Calculated properties

Formula & Symmetry & Case & experiment & Method & Remark & Calculated band gap [eV] \\
\hline
VCo$_3$ & P6$_3$/mmc, #194 & -1% (10$\bar{1}$0) biaxial strain & - & HISS & - & 0.00 \\
Dy$_2$TeSe$_2$ & Pnma, #62 & - & - & HSE06 & 4f levels left out & 0.88 \\
Sc4Pd3 & R-3m & - & - & r2SCAN & - & 0.00 \\
Yb$_2$CdSb$_2$ & Cmc2$_1$, #36 & - & - & HSE06 & - & 0.00 \\
NbVMo$_4$ & P2$_1$/m, #11 & +1.2% (001) biaxial strain & - & r2SCAN & - & 0.00 \\
Ti$_6$PdZn & P4mm, #99 & - & - & r2SCAN+rVV10 & - & 0.00 \\
LaScNi$_2$Ga$_2$ & P$\bar{3}$m1, #164 & (10$\bar{1}$0) surface plane, film thickness 7.4 Å & - & PBEsol & - & 0.00 \\
CsRbAuP & P21/m & - & - & DSH & - & 1.88 \\
Ag$_2$ScF$_5$ & Immm, #71 & lattice parameters set to Ag$_2$AlF$_5$ values & - & HSE06 & - & 3.28 \\
Ba$_3$V$_2$O$_8$ & R$\bar{3}$m, #166 & -1.5% (0001) biaxial strain & unstrained Ba3V2O8 (R-3m): band gap = 3.57 eV (powder, UV-vis diffuse reflectance) & HSE06 & - & 5.52 \\
Na3HPo & Pm-3m & - & - & r2SCAN & - & 2.65 \\
ordered Hf$_{0.5}$Ti$_{1.5}$Pd & P4mm, #99 & - & - & r2SCAN & - & 0.00 \\
Ti$_3$Pd$_2$Zn & P4mm, #99 & - & - & r2SCAN & - & 0.00 \\
LaAgGa6 & P4/mmm & - & - & optB88-vdW & - & 0.00 \\
WZnAl$_2$ & Fmmm, #69 & - & - & HSE12s & - & 0.00 \\
Pt8Sn & I4/mmm & (001) surface, 7.9 Å film & - & HSE06 & - & 0.00 \\